Calculated properties

DFT (r2SCAN) gives TaFe4Pt [F-43m] an occupation n_5d per Ta atom of 4.1, a DOS-weighted average of E − E_F over occupied Ta 5d states of -2.85 eV, an occupation n_3d per Fe atom of 6.8, a DOS-weighted average of E − E_F over occupied Fe 3d states of -2.62 eV, an occupation n_5d per Pt atom of 8.9 and a DOS-weighted average of E − E_F over occupied Pt 5d states of -3.91 eV.

r2SCAN+rVV10 predicts that RbScPuCl₆ [P3̄1c, no. 163] has a DOS effective mass m_d* of the conduction band of 8.5 mₑ, an effective density of states in the conduction band at 300 K of 6.2e+20 cm^-3, an energy distance to the next-lowest conduction band with the same spin orientation of 0.00 eV, an energy separation to the opposite-spin conduction band minimum of 0.28 eV, a m_h* of 33 mₑ and a m_h* (DOS) of 18 mₑ.

derived from G₀W₀@HSE06 gives Rb2Pt3TiI6Cl6 [P-1] (start: HSE06) an E_g(G0W0) − E_g(HSE06) of 0.97 eV.

r2SCAN+rVV10 with HSE06 band edges predicts that PrPt₂(111)/Li₃Sb(111) (remark: this method failed a lab check: a barrier's change between two metals on one substrate; 4f levels left out) has an E_c − E_F at the interface of 0.223 eV and an E_F − E_v at the interface of 0.806 eV.

r2SCAN+rVV10 with independent particles and HSE06's gap, where absorption reaches 1 per μm gives AgHg₂GaTe₄ [I4̄2m, no. 121] (gap: HSE06, wavelength: 589, thickness: 500) a photon energy at which the absorption coefficient reaches 1 μm⁻¹ of 0.67 eV.

r2SCAN+rVV10 predicts that Al2SnAs2 [P21/c] has a formation energy of -0.42 eV atom⁻¹.

r2SCAN+U gives InAlCrF₆ [C2, no. 5] an upper limit of the phonon spectrum of 649 cm⁻¹, a maximum longitudinal phonon frequency at the Gamma point of 649 cm⁻¹, an average phonon frequency ⟨ω⟩ of 280 cm⁻¹, an equivalent Debye temperature for the first phonon frequency moment of 537 K, a largest frequency gap in the phonon band structure of 22 cm⁻¹ and a zero-point vibrational energy of 52.1 meV atom⁻¹.

hybrid DFT (HSE06) gives KAgIrF6 [P312] a maximum absolute local magnetic moment on Ir (atomic-sphere integration) of 0.55 μB.

When CdPo (F-43m) is measured, the volume is 37.01 Å³/atom (diffraction). HSE06+D3 gives CdPo (cadmium polonide) [F4̄3m, no. 216] a cell volume per atom of 36.4 Å³ per atom.

DFT (r2SCAN) gives CaCeCu₂Ge₂ [P3̄m1, no. 164] a total magnetic moment per atom of 0.00 μ_B/atom.

r2SCAN+D3(BJ) gives ordered In₀.₅Ga₀.₅Se [P6̄m2, no. 187] an a of 3.883 angstrom and a cell length c of 33.02 angstrom.

r2SCAN with HSE06 band edges predicts that interstitial H in half-Heusler HfNiSn [F-43m] (in the growth that favours it most) has a defect formation energy E^f for a mid-gap Fermi level of 1.09 eV.

r2SCAN with HSE06 band edges gives a H interstitial defect (Hᵢ) in SrP₂ [P2₁/c, no. 14] (in the growth regime where the defect forms most readily) a formation energy at the VBM for charge state +1 of 0.66 eV, a formation energy at the VBM for charge state 0 of 1.83 eV and a formation energy at the VBM for charge state -1 of 2.49 eV.

DFT (r2SCAN) predicts that Ni₅GeB₂ [I4/mcm, no. 140] has a ρλ figure of merit along the worst transport axis of 17.7 ×10⁻¹⁶ Ω m².

DFT (PBEsol) predicts that Y₃GeS₂ [C2/c, no. 15] has a density of states within about 0.4 eV of the Fermi energy of 0.275 states/eV per atom.

DFT (r2SCAN) predicts that LaPdAuGe₂ [I4̄m2, no. 119] has a bulk modulus of 108 GPa.